Computed values

When α-GeTe (space group R3m) is calculated with CHGNet 0.3.0 (machine-learned potential), the lowest optical phonon at the zone centre (negative if imaginary) is 43.69 cm⁻¹.
We ran PBEsol on CuPt-ordered AlInP2 and found that its lowest optical phonon at the zone centre (negative if imaginary) is 75.27 cm⁻¹, its mean lattice thermal conductivity at 300 K is 35.42 W/(m K), its lattice thermal conductivity across the c axis at 300 K is 40.09 W/(m K), its lattice thermal conductivity along the c axis at 300 K is 26.08 W/(m K) and its mean lattice thermal conductivity at 300 K with a single isotope of each element is 35.55 W/(m K).
When AlBNAs (space group R3m) (under biaxial strain of +1.6% in the (10-10) plane) is calculated with PBEsol, the lowest optical phonon at the zone centre (negative if imaginary) is 153.8 cm⁻¹.
When NbP (space group I41md) ((001) plane strained biaxially by +2.25%, remaining dimensions unchanged) is calculated with PBEsol, the lowest optical phonon at the zone centre (negative if imaginary) is 169.6 cm⁻¹.
We ran PBEsol on AlBP2 (space group R3m) (+0.8% uniaxial strain along [0001]) and found that its lowest optical phonon at the zone centre (negative if imaginary) is 132.1 cm⁻¹.
When A15 CoV3 is calculated with MACE-MPA-0 (machine-learned potential), the lowest optical phonon at the zone centre (negative if imaginary) is 73.37 cm⁻¹.
We ran r2SCAN on CuRu3Al2 (space group P-3m1) and found that its lowest optical phonon at the zone centre (negative if imaginary) is 134.7 cm⁻¹.
We ran PBEsol on SnGeSi2O8 (space group Immm) (at a pressure of 12 GPa) and found that its lowest optical phonon at the zone centre (negative if imaginary) is 126.5 cm⁻¹, its mean electronic relative permittivity is 3.857 and its long-wavelength refractive index (mean over directions) is 1.964.
We ran PBEsol on hexagonal TaB2 (under biaxial strain of -3% in the (11-20) plane) and found that its lowest optical phonon at the zone centre (negative if imaginary) is 399.2 cm⁻¹ and its electrons' mean free path at 300 K is 7.856 nm.
We ran PBE on A15 V3Sb and found that its lowest optical phonon at the zone centre (negative if imaginary) is 103.8 cm⁻¹.
When 3R-CuLaO2 is calculated with PBEsol, the lowest optical phonon at the zone centre (negative if imaginary) is 114.6 cm⁻¹ and the lattice thermal conductivity across the c axis at 300 K is 12.51 W/(m K).
We ran PBEsol on CaTa2O6 (space group P-31m) and found that its lowest optical phonon at the zone centre (negative if imaginary) is 14.03 cm⁻¹, its mean electronic relative permittivity is 4.332, its long-wavelength refractive index (mean over directions) is 2.081 and its birefringence (extraordinary less ordinary index) is -0.375.
When Cu3Au-type Cu3Pt (uniaxial strain ∥ [001]: +2.4%, transverse dimensions constant) is calculated with MEAM (force field), the lowest optical phonon at the zone centre (negative if imaginary) is 98.17 cm⁻¹.
When antifluorite Li2S (space group Fm-3m) ((110) plane strained biaxially by +3%, remaining dimensions unchanged) is calculated with PBEsol, the lowest optical phonon at the zone centre (negative if imaginary) is 283.9 cm⁻¹.
We ran optB88-vdW on GaYN2 (space group P-4m2) and found that its lowest optical phonon at the zone centre (negative if imaginary) is 155.5 cm⁻¹.
We ran SevenNet-l3i5 (machine-learned potential) on ZrMg2GeO6 (space group R3) and found that its lowest optical phonon at the zone centre (negative if imaginary) is 165.3 cm⁻¹.
We ran PBEsol on Al2AsSb (space group P-4m2) (under biaxial strain of +2% in the (001) plane) and found that its lowest optical phonon at the zone centre (negative if imaginary) is 76.98 cm⁻¹.
We ran r2SCAN on AlB2-type YB2 (under biaxial strain of +0.75% in the (10-10) plane) and found that its lowest optical phonon at the zone centre (negative if imaginary) is 343.0 cm⁻¹, its electron-phonon coupling constant λ is 0.423 and its electrons' mean free path at 300 K is 9.381 nm.
When hexagonal LiO (under biaxial strain of -1.5% in the (11-20) plane) is calculated with PBEsol, the lowest optical phonon at the zone centre (negative if imaginary) is 139.6 cm⁻¹.
When ZnCdO2 (space group P-4m2) is calculated with PBEsol, the lowest optical phonon at the zone centre (negative if imaginary) is 93.64 cm⁻¹.
When PbCdSe2 (space group P-4m2) is calculated with PBE, the lowest optical phonon at the zone centre (negative if imaginary) is 33.55 cm⁻¹.
When PdRuGe (space group F-43m) is calculated with PBEsol, the lowest optical phonon at the zone centre (negative if imaginary) is 200.2 cm⁻¹, the electron-phonon coupling constant λ is 0.315 and the electrons' mean free path at 300 K is 7.682 nm.
When ZrWN (space group P4/nmm) is calculated with SevenNet-l3i5 (machine-learned potential), the lowest optical phonon at the zone centre (negative if imaginary) is 35.08 cm⁻¹.
When Al2Ga3As3Sb2 (space group I-4m2) (at a pressure of 6 GPa) is calculated with CHGNet 0.3.0+D3(BJ) (machine-learned potential) (remark: doubtful: it relaxed to a cell whose proportions differ from the given one's by over 8%), the lowest optical phonon at the zone centre (negative if imaginary) is -31.87 cm⁻¹.
When GaCaSiH (space group P3m1) (under biaxial strain of -3% in the (0001) plane) is calculated with MACE-MPA-0 (machine-learned potential), the lowest optical phonon at the zone centre (negative if imaginary) is 149.3 cm⁻¹.
We ran PBEsol on PdK2C2 (space group P-3m1) and found that its lowest optical phonon at the zone centre (negative if imaginary) is 52.64 cm⁻¹ and its lattice thermal conductivity across the c axis at 300 K is 1.837 W/(m K).
In the lab, AlN (P63mc) at ambient pressure shows a thermal conductivity of 285 W/(m K) (300 K) and a thermal conductivity of 170 W/(m K) (manufacturer's data). In the lab, AlN (hexagonal, P63mc) at ambient pressure shows a thermal conductivity of 285 W/(m K). We ran PBEsol on wurtzite AlN (space group P63mc) (at a pressure of 1.5 GPa) and found that its lowest optical phonon at the zone centre (negative if imaginary) is 235.5 cm⁻¹, its mean lattice thermal conductivity at 300 K is 328.3 W/(m K), its lattice thermal conductivity across the c axis at 300 K is 340.6 W/(m K), its lattice thermal conductivity along the c axis at 300 K is 303.6 W/(m K) and its mean lattice thermal conductivity at 300 K with a single isotope of each element is 328.7 W/(m K).
When Ag7Li (space group Fm-3m) is calculated with MACE-MPA-0 (machine-learned potential), the lowest optical phonon at the zone centre (negative if imaginary) is 56.22 cm⁻¹.
When ε-TiH2 ([001], [110] shear strain component = +1.12%) is calculated with r2SCAN, the lowest optical phonon at the zone centre (negative if imaginary) is 1083 cm⁻¹, the electron-phonon coupling constant λ is 0.233 and the electrons' mean free path at 300 K is 8.264 nm.
When Cd2SSe (space group P3m1) is calculated with PBEsol, the lowest optical phonon at the zone centre (negative if imaginary) is 37.12 cm⁻¹, the mean lattice thermal conductivity at 300 K is 7.849 W/(m K), the lattice thermal conductivity across the c axis at 300 K is 7.933 W/(m K), the lattice thermal conductivity along the c axis at 300 K is 7.682 W/(m K) and the mean lattice thermal conductivity at 300 K with a single isotope of each element is 8.079 W/(m K).
When D022 Al3Ti (+0.8% [001] uniaxial strain) is calculated with LDA, the lowest optical phonon at the zone centre (negative if imaginary) is 199.1 cm⁻¹.
In the lab, unstrained Lu (P63/mmc) shows a resistivity of 76.6 μΩ cm (in the basal plane, 295 K, handbook value), a resistivity of 34.7 μΩ cm (along c, 295 K, handbook value) and an electron–phonon coupling constant of 0.31. When hexagonal close-packed Lu (-1% [0001] uniaxial strain) is calculated with PBEsol, the lowest optical phonon at the zone centre (negative if imaginary) is 74.90 cm⁻¹, the resistivity from phonons at 300 K (in the basal plane) is 51.60 μΩ cm, the resistivity from phonons at 300 K (along c) is 23.05 μΩ cm, the electron-phonon coupling constant λ is 0.564 and the electrons' mean free path at 300 K is 2.814 nm.